Calculated properties

Crystal; Space group; System; Functional; Remark; Result; measured
CuBO2; R-3m; -; r²SCAN+rVV10; -; E_f -1.18 eV per atom; -
AuCu3-type LaSn₃; -; -; PBEsol; -; DOS near EF (about ±0.4 eV) 0.595 states/eV per atom; -
Ba₂Sr₂Ta₂O₉; P321, No. 150; -; HSE06; -; "calculated minimum direct energy gap 5.37 eV; ρ_calc 6.95 g/cm3; E_hull (compound itself excluded from the hull) 22 meV/atom"; -
B₂AsSb; P4̄m2, No. 115; -; GW (G₀W₀@PBE); -; calculated energy gap 1.27 eV; -
HfNbC₂; P3̄m1, No. 164; -; r2SCAN; -; average volume per atom 12.5 Å³/atom; -
Pb₂SeS; P4/mmm, No. 123; -; PBE; -; calculated lowest direct bandgap 0.365 eV; PbS0.5Se0.5 (alloy, Fm-3m): band gap 0.33 eV (300 K)
rock-salt MgS; Fm3̄m, No. 225; at 15 GPa; PBEsol; without LO-TO splitting; top zone-centre optical mode 343 cm-1; MgS (Fm-3m) at ambient pressure: highest zone-centre phonon 240 cm⁻¹ (infrared spectroscopy)
Ba₂NF; I4₁/amd, No. 141; -; DD-r²SCANH with spin-orbit coupling; -; calculated energy gap 1.34 eV; -
PdNiTe₄; P2/m, No. 10; -; LDA; -; calculated energy gap 0.00 eV; -
Ra2SiS4; Pnma; -; r²SCANh; -; E_f -1.88 eV per atom; -
Fr₃CrF₅; P4/mbm, No. 127; -; r²SCAN+U; -; "ρ_calc 6.48 g/cm3; E_hull (compound itself excluded from the hull) 41 meV/atom"; -
V2C; P-3m1; on the lattice of Nb2C; r2SCAN; -; "resistivity–mean free path product in the basal plane 23.80 10⁻¹⁶ Ω m²; ρλ along the c-axis 28.21 10⁻¹⁶ Ω m²"; -
cubic ZrN; -; -; r²SCAN+rVV10; -; "smallest eigenvalue of the plasma frequency tensor 8.93 eV; solar absorptance of a flat surface 10 %; plasmonic FOM (−Re ε/Im ε) at 633 nm 10.57; reflectivity R(λ = 633 nm) 95 %"; -
BaRu₂Ge₂; Fddd, No. 70; -; r2SCAN; -; average volume per atom 21.6 Å³/atom; -
VNbCS; R3m, No. 160; -; PBEsol; -; B0 205 GPa; -
HfGeSi₄C₆; P3m1, No. 156; 1 + 1 superlattice; PBE; -; electron effective mass m* 0.94 m₀; -